r2SCAN+rVV10 run on FrNa2P in Pmmn finished: energy above hull = 3 meV/atom, density = 3.90 g/cm³, formation energy with spin-orbit coupling = -0.403 eV/atom
r²SCAN run on Sr3LaSi8 in P-4m2 finished: formation energy = -0.49 eV per atom
r2SCAN+D3(BJ) run on HfSn3S8 in P-3m1 finished: highest zone-centre vibration of the computed cell = 339.5 cm⁻¹, energy of mixing from HfS2 and SnS2 in the P-3m1 structure = 47.98 meV/atom
PBEsol run on Sc3GaO in Pmmm finished: Poisson's ratio (Hill average) = 0.314, longitudinal speed of sound in a polycrystal = 5.894 km/s, transverse speed of sound in a polycrystal = 3.070 km/s, elastic Debye temperature = 403.0 K
r²SCAN run on AcAmN2 in R-3m finished: resistivity times mean free path along worst axis = 65.6 ×10⁻¹⁶ Ω m², spin polarisation of current = 87 %
r²SCAN run on InS6Tb3 in Pnnm finished: elastic constant (C11) = 130 GPa, elastic constant (C12) = 68.9 GPa, elastic constant (C13) = 51.0 GPa, elastic constant (C22) = 149 GPa, elastic constant (C23) = 52.6 GPa, elastic constant (C33) = 159 GPa
PBEsol run on YScAl2O6 in Pmn21 finished: hole mass (harmonic mean over directions) = 1.071 m_e, shear modulus (Hill average) = 119.0 GPa, Young's modulus (Hill average) = 300.4 GPa, highest zone-centre vibration of the computed cell = 721.1 cm⁻¹, energy of mixing from ScAlO3 and YAlO3 in the Pnma structure = 13.39 meV/atom, Poisson's ratio (Hill average) = 0.263
HSE06 run on tetragonal BaO2 in I4/mmm, -0.75% uniaxial strain parallel to [110] (remark: doubtful: two programs disagree under PBEsol) finished: lattice constant c = 6.869 Å; vs measured: unstrained BaO2 (C11, I4/mmm): a = 3.806, c = 6.841 Å
r2SCAN+rVV10 with HSE06 band edges run on Si3N4(0001) [P6_3/m] with a KLaO2(0001) [R-3m] overlayer finished: valence offset (film less substrate) = -0.97 eV, conduction offset (film less substrate) = -1.63 eV
r²SCAN run on Pt4Sb4Ti2Zr in I-42m finished: bulk over shear modulus = 2.56, longitudinal sound speed = 4.44 km/s, transverse sound speed = 2.25 km/s, mean sound speed = 2.52 km/s, Debye temperature = 268 K, minimum lattice thermal conductivity = 0.63 W/(m K)
LDA run on Ag2CuFe in P4/mmm finished: magnetic moment = 0.70 μB per atom
r²SCAN run on Al2Ti3V in Cmmm finished: field gradient Vzz (V) = 1.55 ×10²¹ V/m², field gradient's asymmetry (V) = 0.18, quadrupole coupling size (V) = 1.95 MHz, highest NQR line (V) = 0.416 MHz
HSE06 + spin-orbit coupling run on Ga0.9375Al0.0625N/Ga0.8125Al0.1875N, (0001) orientation, at the in-plane lattice constant of GaN (remark: this method failed a lab check: barrier for holes) finished: hole barrier from the first layer into the second = 0.095 eV
HSE06 run on WMoSe4 in Pmma finished: calculated band gap = 1.37 eV; vs measured: Mo0.5W0.5Se2 (monolayer, P63/mmc): optical gap 1.57 eV (monolayer, 300 K, photoluminescence)
r²SCAN run on BInS2 in R-3m finished: mean phonon frequency (In) = 52 cm-1, mean phonon frequency (B) = 594 cm-1, mean phonon frequency (S) = 272 cm-1
r2SCAN+D4 run on rhombohedral Bi2Se3 in R-3m, (0001) surface finished: surface energy = 0.13 J/m²
r²SCAN run on AuPtSr5 in P2_1/m finished: nearest neighbours (Sr–Pt) = 3.05 Å, nearest neighbours (Sr–Au) = 3.16 Å
r²SCAN run on CoNi3Pt4 in I4/mmm finished: nearest neighbours (Ni–Pt) = 2.61 Å, nearest neighbours (Co–Pt) = 2.63 Å
r2SCAN+rVV10 run on C8H16N2O6S in C2/c finished: calculated least direct gap = 3.47 eV
r2SCAN+rVV10 run on amorphous In51Ge26Si23 oxide (remark: a learned potential made the glass) finished: electronic dielectric constant = 3.41, static dielectric constant = 11.7
r²SCAN run on CaInY in P6_3/mmc (remark: metallic, and in good metals electrons carry most of the heat) finished: bulk over shear modulus = 1.40, longitudinal sound speed = 4.37 km/s, transverse sound speed = 2.65 km/s, mean sound speed = 2.93 km/s, Debye temperature = 283 K, minimum lattice thermal conductivity = 0.57 W/(m K)
r²SCAN run on Co2SbTe3 in Pm finished: states at the Fermi level per eV per atom of its element (Co 3d) = 0.42, states at the Fermi level per eV per atom of its element (Sb 5s) = 0.059, states at the Fermi level per eV per atom of its element (Sb 5p) = 0.17, states at the Fermi level per eV per atom of its element (Te 5s) = 0.028, states at the Fermi level per eV per atom of its element (Te 5p) = 0.23
MS2 run on TiBr4 in Pa-3 finished: volume = 40.2 Å³ per atom; vs measured: volume 35.67 Å³/atom (diffraction)
r2SCAN+rVV10 shifted to the HSE06 gap run on MoSeS in P-3m1 finished: refractive index at long wavelengths = 3.54, electronic permittivity = 12.5, refractive index at 589 nm = 4.59, birefringence at long wavelengths = 0.775, birefringence at 589 nm = 1.815, onset of direct absorption at 1 per μm = 1.96 eV